compound & space group & case & method & result & experiment \\
\hline
C$_{7}$H$_{5}$ON & P-1 & - & r2SCAN+rVV10 & V/N 10.2 Å3/atom & volume 10.98 Å³/atom (174 K, diffraction) \\
Ti$_{3}$W (0 0 1) surface & Cmcm & slab thickness = 4.4 Å & HSE12s & calculated band-gap energy 0.00 eV & - \\